Within MACE-MPA-0 (machine-learned potential), MgCuAl$_{4}$ [C2/m, No. 12] is found to have a G$_{Hill}$ of 19.74 GPa, a VRH-averaged elastic modulus E of 54.57 GPa, a ν$_{H}$ of 0.382, a polycrystalline longitudinal elastic wave velocity v$_{l}$ of 5.592 km s⁻¹, an isotropic aggregate V$_{S}$ of 2.442 km s⁻¹ and a Debye temperature Θ$_{D}$ from the average sound velocity of 323.4 K.

Within MACE-MPA-0 (machine-learned potential), Ni$_{3}$PdZn$_{4}$As$_{4}$ [P-43m, No. 215] is found to have a G$_{Hill}$ of 24.82 GPa, a VRH-averaged elastic modulus E of 69.13 GPa, a highest phonon frequency at q = 0 for the cell used in the calculation of 197.2 cm⁻¹, a mixing enthalpy with respect to F-43m NiZnAs and F-43m PdZnAs of -4.262 meV/atom, a ν$_{H}$ of 0.393 and a polycrystalline longitudinal elastic wave velocity v$_{l}$ of 4.401 km s⁻¹.

Within PET-OMAD-S (machine-learned potential), In$_{2}$Ga$_{5}$P$_{7}$ [R3m, No. 160] is found to have a G$_{Hill}$ of 37.65 GPa, a VRH-averaged elastic modulus E of 96.37 GPa, a C11 of 129.2 GPa, a C12 of 46.79 GPa, a C13 of 39.47 GPa and a C33 of 146.8 GPa.

CaGaAlS$_{4}$ [Cmcm, No. 63] was studied in PET-OMat-S (machine-learned potential), where its G$_{Hill}$ equals 13.30 GPa, its VRH-averaged elastic modulus E equals 36.87 GPa, its ν$_{H}$ equals 0.386, its polycrystalline longitudinal elastic wave velocity v$_{l}$ equals 5.155 km s⁻¹, its isotropic aggregate V$_{S}$ equals 2.220 km s⁻¹ and its Debye temperature Θ$_{D}$ from the average sound velocity equals 261.4 K.

Cu2B2S3Se [C2] (C2 order with 42% unlike pairs) was studied in PET-OMAD-S (machine-learned potential), where its G$_{Hill}$ equals 60.27 GPa, its VRH-averaged elastic modulus E equals 153.9 GPa, its highest phonon frequency at q = 0 for the cell used in the calculation equals 643.5 cm⁻¹, its relative energy vs. the C2 ordering with 50% heteroatomic pairs equals 1.972 meV/atom, its ν$_{H}$ equals 0.276 and its polycrystalline longitudinal elastic wave velocity v$_{l}$ equals 6.463 km s⁻¹.

In experiments on CuInSe2 (I-42d), the shear modulus is 21.81 GPa (polycrystal, 295 K, from pulse-echo speeds of sound) and the Young's modulus is 68.8 GPa (chalcopyrite, ultrasound). Within PBEsol, chalcopyrite copper indium selenide is found to have a G$_{Hill}$ of 22.49 GPa, a VRH-averaged elastic modulus E of 60.29 GPa, a C11 of 80.53 GPa, a C12 of 54.03 GPa, a C13 of 54.13 GPa and a C33 of 81.28 GPa.

Within PET-OMat-S+D3(BJ) (machine-learned potential), MgAgGaSe$_{3}$ [Cm, No. 8] is found to have a G$_{Hill}$ of 13.19 GPa, a VRH-averaged elastic modulus E of 36.53 GPa, a ν$_{H}$ of 0.385, a polycrystalline longitudinal elastic wave velocity v$_{l}$ of 3.819 km s⁻¹, an isotropic aggregate V$_{S}$ of 1.653 km s⁻¹ and a Debye temperature Θ$_{D}$ from the average sound velocity of 189.7 K.

Within PET-MAD-S 1.6 (machine-learned potential), KNa$_{2}$P [R3m, No. 160] is found to have a G$_{Hill}$ of 10.18 GPa, a VRH-averaged elastic modulus E of 25.25 GPa, a C11 of 48.43 GPa, a C12 of 14.08 GPa, a C13 of 1.39 GPa and a C33 of 26.07 GPa.

Within PET-MAD-S 1.6 (machine-learned potential), HfZrTi$_{2}$N$_{4}$ [Pmmm, No. 47] is found to have a G$_{Hill}$ of 142.3 GPa, a VRH-averaged elastic modulus E of 356.1 GPa, a ν$_{H}$ of 0.251, a polycrystalline longitudinal elastic wave velocity v$_{l}$ of 7.292 km s⁻¹, an isotropic aggregate V$_{S}$ of 4.203 km s⁻¹ and a Debye temperature Θ$_{D}$ from the average sound velocity of 627.4 K.

Within PET-OMat-S (machine-learned potential), CaMgAgY [F-43m, No. 216] is found to have a G$_{Hill}$ of 17.82 GPa, a VRH-averaged elastic modulus E of 46.37 GPa, a C11 of 52.74 GPa, a C12 of 31.94 GPa, a C44 of 25.56 GPa and a ν$_{H}$ of 0.301.

In experiments on CO2 (solid, Pa-3), the Young's modulus is 13.12 GPa (80 K). CO2 [P42/mnm] was studied in optB88-vdW, where its G$_{Hill}$ equals 4.52 GPa, its VRH-averaged elastic modulus E equals 11.89 GPa, its C11 equals 11.37 GPa, its C12 equals 9.74 GPa and its C13 equals 9.67 GPa.

Ru$_{2}$In$_{3}$Pb [Pmma, No. 51] was studied in MACE-MPA-0 (machine-learned potential), where its G$_{Hill}$ equals 37.87 GPa, its VRH-averaged elastic modulus E equals 99.21 GPa, its highest phonon frequency at q = 0 for the cell used in the calculation equals 193.0 cm⁻¹, its relative energy E$_{rel}$ (reference: Fmmm ordering) equals -1.417 meV/atom, its ν$_{H}$ equals 0.310 and its polycrystalline longitudinal elastic wave velocity v$_{l}$ equals 3.839 km s⁻¹.

HfSn$_{3}$S$_{8}$ [P2, No. 3] was studied in PET-OMAD-S (machine-learned potential), where its G$_{Hill}$ equals 26.34 GPa, its VRH-averaged elastic modulus E equals 70.68 GPa, its highest phonon frequency at q = 0 for the cell used in the calculation equals 350.9 cm⁻¹, its mixing enthalpy with respect to Pbcn SnS$_{2}$ and Pbcn HfS$_{2}$ equals 5.523 meV/atom, its ν$_{H}$ equals 0.342 and its polycrystalline longitudinal elastic wave velocity v$_{l}$ equals 4.677 km s⁻¹.

Within MACE-MPA-0 (machine-learned potential), FePd$_{8}$Cu$_{2}$ [C2/m, No. 12] is found to have a G$_{Hill}$ of 54.44 GPa, a VRH-averaged elastic modulus E of 146.2 GPa, a ν$_{H}$ of 0.343, a polycrystalline longitudinal elastic wave velocity v$_{l}$ of 4.621 km s⁻¹, an isotropic aggregate V$_{S}$ of 2.259 km s⁻¹ and a Debye temperature Θ$_{D}$ from the average sound velocity of 308.8 K.

CsTlBr$_{2}$ [R-3m, No. 166] was studied in PBEsol, where its G$_{Hill}$ equals 6.43 GPa, its VRH-averaged elastic modulus E equals 17.06 GPa, its C11 equals 24.74 GPa, its C12 equals 10.15 GPa and its C13 equals 14.51 GPa.

Within MACE-MPA-0 (machine-learned potential), Rh$_{3}$PdPt$_{2}$O$_{6}$ [C2/m, No. 12] is found to have a G$_{Hill}$ of 38.40 GPa, a VRH-averaged elastic modulus E of 106.0 GPa, a highest phonon frequency at q = 0 for the cell used in the calculation of 529.3 cm⁻¹, a mixing enthalpy with respect to R-3m RhPdO$_{2}$ and R-3m RhPtO$_{2}$ of 16.90 meV/atom, a ν$_{H}$ of 0.380 and a polycrystalline longitudinal elastic wave velocity v$_{l}$ of 4.450 km s⁻¹.

NiBeZn2S4 [I-42m] was studied in PET-OMat-S (machine-learned potential), where its G$_{Hill}$ equals 26.59 GPa, its VRH-averaged elastic modulus E equals 70.86 GPa, its C11 equals 101.1 GPa, its C12 equals 59.28 GPa, its C13 equals 57.31 GPa and its C33 equals 87.21 GPa.

InGa$_{2}$AlN$_{2}$As$_{2}$ [Cm, No. 8] was studied in SevenNet-0 (machine-learned potential) (remark: doubtful: it relaxed to a cell whose proportions differ from the given one's by over 8%), where its G$_{Hill}$ equals 17.16 GPa, its VRH-averaged elastic modulus E equals 46.96 GPa, its ν$_{H}$ equals 0.368, its polycrystalline longitudinal elastic wave velocity v$_{l}$ equals 3.940 km s⁻¹, its isotropic aggregate V$_{S}$ equals 1.798 km s⁻¹ and its Debye temperature Θ$_{D}$ from the average sound velocity equals 230.4 K.

Within PET-OMAD-S+D3(BJ) (machine-learned potential), HfPt$_{2}$S$_{2}$Se$_{4}$ [Cm, No. 8] (remark: doubtful: it relaxed to a cell whose proportions differ from the given one's by over 8%) is found to have a G$_{Hill}$ of 26.34 GPa, a VRH-averaged elastic modulus E of 68.15 GPa and a ν$_{H}$ of 0.294.

Within HSE06, Ba$_{3}$Zn$_{2}$NiO$_{6}$ [C2, No. 5] is found to have a G$_{Hill}$ of 36.05 GPa, a VRH-averaged elastic modulus E of 95.52 GPa, a max. atomic spin moment m$_{s}$ of 1.660 μ_B, a mixing enthalpy with respect to P3121 BaZnO$_{2}$ and P3121 BaNiO$_{2}$ of 2.794 meV/atom, a ν$_{H}$ of 0.325 and a polycrystalline longitudinal elastic wave velocity v$_{l}$ of 4.914 km s⁻¹.

Al$_{5}$N$_{2}$P$_{3}$ [R3m, No. 160] was studied in PET-MAD-S 1.6 (machine-learned potential), where its G$_{Hill}$ equals 59.41 GPa, its VRH-averaged elastic modulus E equals 150.0 GPa, its C11 equals 173.0 GPa, its C12 equals 52.69 GPa, its C13 equals 63.55 GPa and its C33 equals 259.8 GPa.

V3WAl2C2 [P3m1] was studied in PET-OMat-S (machine-learned potential), where its G$_{Hill}$ equals 121.1 GPa, its VRH-averaged elastic modulus E equals 294.7 GPa, its C11 equals 328.3 GPa, its C12 equals 79.50 GPa, its C13 equals 109.7 GPa and its C33 equals 305.3 GPa.

Within MACE-MPA-0 (machine-learned potential), NbMoO$_{5}$ [P4/nmm, No. 129] is found to have a G$_{Hill}$ of 32.99 GPa, a VRH-averaged elastic modulus E of 87.19 GPa, a C11 of 138.3 GPa, a C12 of 69.41 GPa, a C13 of 52.36 GPa and a C33 of 114.9 GPa.

Y3Sc3CuSi2 [P-62m] was studied in PBEsol, where its G$_{Hill}$ equals 34.37 GPa, its VRH-averaged elastic modulus E equals 89.70 GPa, its C11 equals 114.5 GPa, its C12 equals 58.25 GPa, its C13 equals 61.93 GPa and its C33 equals 98.44 GPa.

TaW5Ti2 [I4/mmm] was studied in EAM (force field), where its G$_{Hill}$ equals 111.6 GPa, its VRH-averaged elastic modulus E equals 287.8 GPa, its C11 equals 340.0 GPa, its C12 equals 170.3 GPa, its C13 equals 168.0 GPa and its C33 equals 360.5 GPa.

FrCs$_{3}$Cl$_{4}$ [Cmmm, No. 65] was studied in N12, where its G$_{Hill}$ equals 6.28 GPa, its VRH-averaged elastic modulus E equals 16.02 GPa, its ν$_{H}$ equals 0.276, its polycrystalline longitudinal elastic wave velocity v$_{l}$ equals 2.365 km s⁻¹ and its isotropic aggregate V$_{S}$ equals 1.315 km s⁻¹.

WCu$_{6}$Al$_{5}$ [Cmmm, No. 65] was studied in PET-MAD-S 1.6 (machine-learned potential), where its G$_{Hill}$ equals 57.10 GPa, its VRH-averaged elastic modulus E equals 149.5 GPa, its ν$_{H}$ equals 0.309, its polycrystalline longitudinal elastic wave velocity v$_{l}$ equals 5.302 km s⁻¹, its isotropic aggregate V$_{S}$ equals 2.787 km s⁻¹ and its Debye temperature Θ$_{D}$ from the average sound velocity equals 392.8 K.

Mg$_{2}$Mn$_{2}$S$_{3}$Te [R3m, No. 160] was studied in PBEsol, where its G$_{Hill}$ equals 14.39 GPa, its VRH-averaged elastic modulus E equals 39.67 GPa, its C11 equals 82.55 GPa, its C12 equals 46.43 GPa, its C13 equals 37.57 GPa and its C33 equals 80.46 GPa.

Cu2AlIn5P4S4 [I-42m] was studied in MACE-MPA-0 (machine-learned potential), where its G$_{Hill}$ equals 27.75 GPa, its VRH-averaged elastic modulus E equals 73.28 GPa, its C11 equals 95.50 GPa, its C12 equals 59.56 GPa, its C13 equals 56.09 GPa and its C33 equals 80.98 GPa.

Within SevenNet-l3i5 (machine-learned potential), Co$_{2}$Sn$_{3}$ [P-3m1, No. 164] is found to have a G$_{Hill}$ of 23.19 GPa, a VRH-averaged elastic modulus E of 64.28 GPa, a C11 of 122.8 GPa, a C12 of 78.07 GPa, a C13 of 79.00 GPa and a C33 of 127.0 GPa.

Within PBEsol, ordered Sc$_{0.25}$In$_{0.75}$N [P-43m, No. 215] is found to have a G$_{Hill}$ of 47.60 GPa, a VRH-averaged elastic modulus E of 128.3 GPa, a C11 of 174.6 GPa, a C12 of 123.1 GPa and a C44 of 71.74 GPa.

zirconium(IV) selenide (ZrSe$_{2}$) [P6$_{3}$mc, No. 186] was studied in r²SCAN+D3(BJ), where its G$_{Hill}$ equals 20.27 GPa, its VRH-averaged elastic modulus E equals 50.64 GPa, its C11 equals 117.1 GPa, its C12 equals 24.69 GPa and its C13 equals 9.05 GPa.